DFT results

monoclinic Ca₄Cl₅Sb [C2/m] by r2SCAN+rVV10 => atomic volume 29 Å³ per atom
zinc-blende AsGa, biaxially strained by -4.5% in the (001) plane by Tersoff (force field) => atomic volume 21 Å³ per atom [expt.: unstrained AsGa (F-43m): volume = 22.59 Å³/atom (diffraction)]
B3 OZn, uniaxially strained by +2% along [001] by PET-MAD-S 1.6+D3(BJ) (machine-learned potential) => atomic volume 12 Å³ per atom [expt.: unstrained OZn (P63mc): volume = 11.90 Å³/atom (293 K, diffraction)]
tetragonal C₃HfTa₂ [I4/mmm] by MACE-MPA-0 (machine-learned potential) => atomic volume 12 Å³ per atom
rhombohedral C₂LuTa [R3̄m] by r2SCAN+rVV10 => atomic volume 12 Å³ per atom
Sn2PS [R-3m] by DFT (r2SCAN) => atomic volume 23 Å³ per atom
KYS2 [R-3m], at 6 GPa by revPBE => atomic volume 24 Å³ per atom [expt.: KYS2 (R-3m) at ambient pressure: volume = 25.54 Å³/atom (293 K, diffraction)]
orthorhombic GeNaPt [Pnma] by DFT (r2SCAN) => atomic volume 18 Å³ per atom
TaSiI3Cl5 [Pm] by r2SCAN+rVV10 => atomic volume 34 Å³ per atom
Heusler Cu₂InSc [Fm3̄m] by DFT (r2SCAN) => atomic volume 16 Å³ per atom [expt.: volume = 16.09 Å³/atom (diffraction)]
trigonal ordered InAs₀.₇₅Sb₀.₂₅ [P3m1] by DFT-PBEsol => atomic volume 30 Å³ per atom
tetragonal AsMnNi [P4/nmm] by DFT (r2SCAN) => atomic volume 14 Å³ per atom
tetragonal AlGeNa [P4/nmm] by DFT (r2SCAN) => atomic volume 21 Å³ per atom [expt.: volume = 21.46 Å³/atom (diffraction)]
tetragonal B₂CIr₂Pa [I4/mmm] by DFT (r2SCAN) => atomic volume 12 Å³ per atom
ZrPdAuZn [F-43m] by DFT-PBE => atomic volume 17 Å³ per atom
cubic La₄NiTl₁₂ [Im3̄m] by DFT (r2SCAN) => atomic volume 27 Å³ per atom
tetragonal Bi₂DyIO₄ [P4/mmm] by DFT-PBE => atomic volume 19 Å³ per atom [expt.: volume = 18.23 Å³/atom (diffraction)]
orthorhombic P₂PdRb₂ [Cmcm] by r2SCAN+rVV10 => atomic volume 28 Å³ per atom
tetragonal CsO₆TeV [P4₁] by DFT (r2SCAN) => atomic volume 14 Å³ per atom
hcp Ti by PET-OMAD-S (machine-learned potential) => atomic volume 17 Å³ per atom [expt.: volume = 17.64 Å³/atom (diffraction)]
rhombohedral Bi₃Cs₇Sb₆Tl₂ [R3m] by r2SCAN+rVV10 => atomic volume 41 Å³ per atom
Mg3InSb3 [P2/m] by DFT (r2SCAN) => atomic volume 31 Å³ per atom
monoclinic Br₂La₂O₇Ta₂ [C2/m] by hybrid DFT (HSE06) => atomic volume 16 Å³ per atom
WMo2 [I4/mmm] by DFT-PBE => atomic volume 16 Å³ per atom